{"formula": "Ca2N2Zn", "sg": "I4/mmm, #139", "case": "(001) biaxial strain, ε = +1.6%", "xc": "DFT (LDA)", "conduction-band effective mass [m₀]": 1.29}
{"formula": "δ-CuTi", "xc": "DFT-PBE", "average volume per atom [A^3/atom]": 14.3, "experiment": "volume = 14.08 Å³/atom (diffraction)"}
{"formula": "BBeZr", "sg": "P-6m2, #187", "xc": "DFT-PBEsol", "superconducting coherence length in the clean limit [nm]": 1189, "electron–phonon coupling constant times mean square phonon energy [meV²]": 852, "London penetration depth λL in the clean limit [nm]": 43, "ωln [meV]": 36.6}
{"formula": "fluorite-type lanthanum dihydride", "sg": "Fm-3m, #225", "xc": "DFT (r2SCAN)", "lattice parameter a [Å]": 5.667, "mass density [g/cm³]": 5.144, "average nearest-neighbor distance [Å]": 2.454, "experiment": "a = 5.663 Å (cubic, 0 K), density = 5.14 g/cm³ (fcc)"}
{"formula": "antifluorite Li2S", "sg": "Fm-3m", "case": "at 5 GPa", "xc": "PET-OMAD-S (machine-learned potential)", "K0 [GPa]": 61, "experiment": "Li2S (Fm-3m) at ambient pressure: bulk modulus = 52 GPa"}
{"formula": "antiperovskite Fe3NNi", "xc": "DFT (r2SCAN)", "E_f [eV per atom]": -0.05}
{"formula": "AgBiI6Rb2", "sg": "P-3m1, #164", "xc": "hybrid DFT (HSE06)", "calculated VBM–CBM gap [eV]": 2.68}
{"formula": "ZrSeS", "sg": "P-3m1", "xc": "r2SCAN+rVV10", "average volume per atom [A^3/atom]": 24.2}
{"formula": "LaPt2Si2", "sg": "P4/nmm, #129", "xc": "DFT-PBEsol", "magnetic moment [μB/atom]": 0.00}
{"formula": "yttrium palladium borocarbide", "sg": "I4/mmm, #139", "xc": "PET-OMat-S (machine-learned potential)", "E_f [eV per atom]": -0.53}
{"formula": "CdS3Ti", "sg": "I-42d, #122", "xc": "DFT (r2SCAN)", "magnetic moment [μB/atom]": 0.00}
{"formula": "Al2B2O7Sr", "sg": "R32, #155", "xc": "hybrid DFT (HSE06)", "calculated VBM–CBM gap [eV]": 6.39}
{"formula": "(H3O)Br·H2O", "sg": "Cm, #8", "xc": "r2SCAN+rVV10", "average volume per atom [A^3/atom]": 10.5}
{"formula": "BiInSe", "sg": "R-3m, #166", "xc": "r2SCAN+rVV10", "average volume per atom [A^3/atom]": 32.7}
{"formula": "AgGaSSe", "sg": "Pmm2, #25", "xc": "hybrid DFT (HSE06)", "E_f [eV per atom]": -0.57}
{"formula": "Al2Ge3Mg", "sg": "I4_1/amd, #141", "xc": "DFT (r2SCAN)", "average volume per atom [A^3/atom]": 17.8}